## CdSnSbP (Cc, monoclinic), Cd vacancy defect, in the growth that favours it most
r²SCAN+rVV10 with HSE06 band edges results
remark: further charges may be stable
formation energy with Fermi level in mid gap: 1.70 eV

## Ba4Mn2PtO10 (Cmce)
r²SCAN+U shifted to the HSE06 gap results
onset of direct absorption at 1 per μm: 3.34 eV
calculated onset above band gap: 0.09 eV
onset of direct absorption at 10 per μm: 3.43 eV
direct absorption at 589 nm: 0.00 per μm
efficiency of an ideal solar cell 0.5 μm thick by direct absorption: 2.1 %

## zirconium titanium fluoride (ZrTiF4) (Pm, monoclinic)
DD-PBE0 results
calculated band gap: 2.07 eV

## α-MoSi2 (I4/mmm)
r²SCAN+D3 results
elastic constant C33: 563 GPa
elastic constant C44: 222 GPa
elastic constant C66: 215 GPa
experiment: C33 514.5 GPa, C44 204.2 GPa, C66 200 GPa (C11b, single crystal, 0 K values)

## Ba-Ag-In compound BaAgIn4 (Cmcm, orthorhombic)
DFT (r2SCAN) results
plasma frequency: 4.20 eV
rms Fermi velocity: 7.49 ×10⁵ m/s
resistivity times mean free path: 22.8 ×10⁻¹⁶ Ω m²
lowest plasma frequency: 3.82 eV
highest plasma frequency: 4.78 eV
resistivity times mean free path along best axis: 18.4 ×10⁻¹⁶ Ω m²

## lanthanum magnesium tantalum nitride (LaMg2TaN4) (Pmn2_1, orthorhombic)
DFT (r2SCAN) results
calculated least direct gap: 3.04 eV
calculated band gap with spin-orbit coupling: 2.76 eV

## CoAsTe (Pmn2_1, orthorhombic)
DFT (r2SCAN) results
width of hyperbolic range: 0.02 eV
mean interband ε2 from 800 to 2500 nm: 7.6

## potassium zinc tin fluoride (K2ZnSnF6) (R-3, rhombohedral)
DFT (r2SCAN) results
mean Bader charge (K): 0.90 e
mean Bader charge (Zn): 1.50 e
mean Bader charge (Sn): 1.65 e
mean Bader charge (F): -0.82 e

## Cs-Au-Tl compound Cs4Au3Tl (Pmm2, orthorhombic)
hybrid DFT (HSE06) results
calculated band gap: 0.00 eV

## B2 LuZn (Pm-3m)
DFT (r2SCAN) results
volume: 20.7 Å³/atom
experiment: volume 21.27 Å³/atom (diffraction)

## palladium platinum fluoride (PdPtF6) (R-3, rhombohedral), at 600 K
DFT (r2SCAN) results
frequency below which heat is carried (50%): 53 cm-1
frequency below which heat is carried (90%): 97 cm-1

## RbCo2Se2 (I4/mmm)
DFT (r2SCAN) results
remark: doubtful: it relaxed to a cell whose proportions differ from the given one's by over 8%
density of states within about 0.4 eV of the Fermi level: 0.513 states/eV per atom
spin polarisation near the Fermi level: -57.16 %
shear modulus (Hill average): 24.61 GPa
Young's modulus (Hill average): 61.35 GPa
elastic constant C11: 85.87 GPa
elastic constant C12: 16.37 GPa